{"formula": "Sc2TeSe", "sg": "R-3m", "xc": "r²SCAN", "remark": "metallic, and in good metals electrons carry most of the heat", "electronic thermal conductivity κ_e at 300 K estimated using the Wiedemann-Franz law [W/(m·K)]": 10, "Pugh's ductility index (B/G)": 2.08, "v_l [km s⁻¹]": 4.82, "transverse speed of sound [km s⁻¹]": 2.61, "mean sound velocity v_m [km s⁻¹]": 2.91, "Debye temperature (Θ_D) [K]": 306, "κ_min [W/(m·K)]": 0.69}
{"formula": "Bi2SrO4", "sg": "C2/m", "xc": "r2SCAN+rVV10", "exfoliation energy [meV Å⁻²]": 22.0, "exfoliation energy per atom [meV per atom]": 41, "ionization potential (IP) of the isolated layer [eV]": 4.90}
{"formula": "IrTi6P2", "sg": "P-62m", "xc": "r²SCAN", "Ti 3d orbital occupancy per atom": 3.0, "barycentre of the filled part of the Ti 3d band referenced to the Fermi energy [eV]": -1.75, "Ir 5d orbital occupancy per atom": 7.9, "barycentre of the filled part of the Ir 5d band referenced to the Fermi energy [eV]": -3.75, "P 3p orbital occupancy per atom": 3.9, "barycentre of the filled part of the P 3p band referenced to the Fermi energy [eV]": -4.17}
{"formula": "Mn2WTi", "sg": "P4/mmm", "xc": "r²SCAN", "reflectance at a wavelength of 450 nm [%]": 60, "reflectance at a wavelength of 550 nm [%]": 62, "reflectance at a wavelength of 633 nm [%]": 63, "reflectance at a wavelength of 650 nm [%]": 62}
{"formula": "Zr3Ba8Sb4O24", "sg": "I4/mmm", "xc": "r²SCAN", "heat of formation [eV per atom]": -2.9}
{"formula": "AlGaCu2Se2S2", "sg": "C2", "case": "manganese dopant on a copper site (MnCu), 2a (0, 0, 0), allowed μ_i giving the lowest defect ΔH_f", "xc": "r2SCAN with HSE06 band edges", "formation energy in the -1 charge state with the Fermi level at the valence band maximum [eV]": 4.21, "formation energy in the -2 charge state with the Fermi level at the valence band maximum [eV]": 6.36}
{"formula": "Sn2HgPb3S6", "sg": "C2/m", "xc": "SevenNet-l3i5 (machine-learned potential)", "G_VRH [GPa]": 11.22, "VRH Young's modulus [GPa]": 28.37, "Hill-averaged Poisson ratio": 0.264, "v_L (polycrystal) [km s⁻¹]": 2.357, "aggregate shear-wave velocity V_S [km s⁻¹]": 1.334, "Debye temperature from elastic constants [K]": 146.4}
{"formula": "SrAg2SnSe2S2", "sg": "C2", "xc": "r2SCAN+rVV10", "elastic tensor component C44 [GPa]": 14.9, "elastic tensor component C55 [GPa]": 8.8, "elastic tensor component C66 [GPa]": 17.1, "elastic tensor component C15 [GPa]": 1.3, "elastic tensor component C25 [GPa]": -3.0, "elastic tensor component C35 [GPa]": 1.0}
{"formula": "P42/mnm RuO2(101) on Pnma NiGe(001), fit 2", "xc": "r2SCAN+rVV10", "work of interfacial separation [J/m²]": 1.74, "minimum atom–atom distance between film and substrate [Å]": 1.80, "CPD [eV]": 0.736}
{"formula": "SnBa4Br10", "sg": "I4/m", "xc": "PET-MAD-S 1.6 (machine-learned potential)", "heat of formation [eV per atom]": -2.3}
{"formula": "RbLiRuO4", "sg": "P63", "xc": "HSE06", "largest magnitude of the magnetisation integrated over one Ru-centred atomic sphere [μB]": 0.83, "largest magnitude of the magnetisation integrated over one O-centred atomic sphere [μB]": 0.19}
{"formula": "CdAgCsO2", "sg": "C2/m", "xc": "MACE-MPA-0 (machine-learned potential)", "lowest optical phonon frequency at Γ (imaginary shown as negative) [cm^-1]": 21.70}
{"formula": "MnFe2Si", "sg": "Fm-3m", "case": "+2% biaxial strain in the (001) plane", "xc": "PBEsol+DMFT", "calculated band gap [eV]": 0.0}
{"formula": "AlCu2BS4", "sg": "I-4", "case": "positive charge carriers (holes)", "xc": "r2SCAN+SOC", "peak thermoelectric power factor per relaxation time at 300 K [×10¹⁰ W/(m K² s)]": 22, "peak thermoelectric power factor per relaxation time at 600 K [×10¹⁰ W/(m K² s)]": 40, "peak thermoelectric power factor per relaxation time at 900 K [×10¹⁰ W/(m K² s)]": 46}
{"formula": "Mn3Pd2Te8", "sg": "C2/m", "xc": "r2SCAN+rVV10", "volume per atom [A^3/atom]": 26}
{"formula": "GaAs", "sg": "P63/mmc", "experiment": "GaAs (F-43m): volume 22.59 Å³/atom (diffraction)", "xc": "LDA", "volume per atom [A^3/atom]": 19}
{"formula": "Ti7Al2O15", "sg": "C2/m", "xc": "r2SCAN+DMFT at 600 K with a fixed double counting", "minimum of the magnetic-ion character at the VBM and at the CBM (DMFT, 0 if gapless or if the gap is set by a wide band) [%]": 0.00}
{"formula": "GeHfO3", "sg": "R3m", "xc": "r²SCAN", "lowest optical phonon frequency at Γ (imaginary shown as negative) [cm^-1]": 169.6, "isotropic average of the lattice thermal conductivity tensor at 300 K [W/(m·K)]": 10.15, "phonon thermal conductivity perpendicular to the c-axis at 300 K [W/(m·K)]": 11.57, "κ_ph ∥ c at 300 K [W/(m·K)]": 7.310, "isotopically pure lattice thermal conductivity κ_pure at 300 K, averaged over x, y and z [W/(m·K)]": 10.26}
{"formula": "InZr2Se4", "sg": "P2/m", "xc": "r²SCAN", "volume per atom [A^3/atom]": 29}
{"formula": "Al2SrS4", "sg": "Fddd", "xc": "r²SCAN", "shear modulus [GPa]": 25.9, "Young's modulus E [GPa]": 64.9, "transverse contraction ratio": 0.25, "theoretical density [g cm⁻³]": 2.72, "inverse volume compressibility [GPa]": 42.5, "universal anisotropic index": 0.49}
{"formula": "ZnSiAsP", "sg": "Cc", "xc": "HSE06", "calculated smallest direct band-gap energy E_g,dir [eV]": 1.81, "bandgap calculated with spin–orbit coupling (SOC) [eV]": 1.79}
{"formula": "Sn3InIr2Ba2(010) surface", "sg": "Cm", "case": "Sn3InIr2Ba2-terminated, with Sn3InIr2Ba2 beneath", "xc": "r²SCAN", "specific surface energy [J/m²]": 1.0}
{"formula": "B1 InN", "experiment": "InN (P63mc): volume 15.39 Å³/atom (diffraction)", "xc": "PBEsol", "volume per atom [A^3/atom]": 13}
{"formula": "LaCoIn5", "sg": "P4/mmm", "xc": "r²SCAN", "elastic tensor component C11 [GPa]": 117, "elastic tensor component C12 [GPa]": 34.0, "elastic tensor component C13 [GPa]": 38.5, "elastic tensor component C33 [GPa]": 121, "elastic tensor component C44 [GPa]": 31.2, "elastic tensor component C66 [GPa]": 45.5}